Computed values

At the PET-OMat-S (machine-learned potential) level, GaAl<sub>2</sub>N<sub>3</sub> (P-3m1) shows a direction-averaged lattice contribution to the thermal conductivity at 300 K of 14.54 W/(m·K), a κ<sub>L</sub> (⊥ c, 300 K) of 15.44 W/(m·K), a phonon thermal conductivity along the c-axis at 300 K of 12.74 W/(m·K) and a mean κ<sub>lat</sub> of the monoisotopic crystal at T = 300 K of 14.62 W/(m·K).

According to r²SCAN+SOC, AgInTeS<sub>4</sub> (Imma) (remark: The undoped crystal's own electrons and holes change the coefficient by 10 μV/K or more up to 10¹⁸ per cm³ at 600 K and up to 10¹⁹ at 900 K, and the second set's often at heavier doping and lower temperature too. Those values, of which some even have their sign reversed, hang on the gap, and on giving electrons and holes the same relaxation time. r2SCAN usually makes a gap too narrow. HSE06 gives these bands a gap of 1.16 eV) has a ratio of electrical conductivity to relaxation time at 600 K without doping of 0.0066 ×10¹⁸ per Ω m s and a ratio of electrical conductivity to relaxation time at 900 K without doping of 0.15 ×10¹⁸ per Ω m s.

According to r2SCAN meta-GGA, SnGeAs2 (I-42d) (remark: doubtful: it relaxed to a cell whose proportions differ from the given one's by over 8%) has a lowest zone-centre optic mode frequency (negative when imaginary) of 51.09 cm⁻¹.

According to r2SCAN meta-GGA, ZrTiPd2Si4 (Pm) (+1.5% biaxial strain in the (001) plane, other dimensions held) has a calculated electronic band gap of 0.0 eV.

According to r2SCAN meta-GGA, tetragonal YOCl(1 0 0) surface (t<sub>film</sub> = 5.8 Å) has a calculated electronic band gap of 4.4 eV.

At the HSE06 hybrid DFT level, N in place of Ge at the interface of NiGe(010) on Ge(001) (1.55×10¹⁴ per cm²) (remark: another sort of site lies lower; an idealized interface; the same calculation in r2SCAN failed its lab check) shows a segregation energy relative to bulk germanium of -1.82 eV, a bulk-to-interface segregation energy ΔE<sub>seg</sub> (NiGe bulk reference) of -2.47 eV and a transfer energy from bulk Ge to bulk NiGe of 0.65 eV.

According to r2SCAN meta-GGA, ZrCrSi (Pnma) has a mean Bader atomic volume of zirconium of 14.7 Å^3, a mean Bader atomic volume of chromium of 13.7 Å^3 and a mean Bader atomic volume of silicon of 20.9 Å^3.

According to r2SCAN meta-GGA, AlGeO<sub>2</sub> (R-3m) has a cell volume per atom of 11 A^3/atom.

According to DD-r²SCANH+SOC, Bi<sub>3</sub>SbSe<sub>6</sub> (R3m) (remark: doubtful: the gap is so narrow that the bands may be crossed or inverted) has a calculated electronic band gap of 0.1 eV.

At the r²SCAN+SOC level, electrons in CaIn2O4 (Fd-3m) shows a S (900 K, doping 1e+18 cm⁻³) of -490 μV K⁻¹, a S (900 K, doping 1e+19 cm⁻³) of -295 μV K⁻¹ and a S (900 K, doping 1e+20 cm⁻³) of -123 μV K⁻¹.

According to r2SCAN meta-GGA, WMoB2 (Pmc21) has a cell volume per atom of 10 A^3/atom.

At the r2SCAN meta-GGA level, V<sub>2</sub>AlC MAX phase (P6<sub>3</sub>/mmc) shows a modulus of rigidity (G) of 139 GPa and a tensile modulus of 333 GPa. Experimentally, it has a shear modulus of 116 GPa (polycrystal, ultrasonic speeds of sound) and a Young's modulus of 283 GPa (211 MAX phase).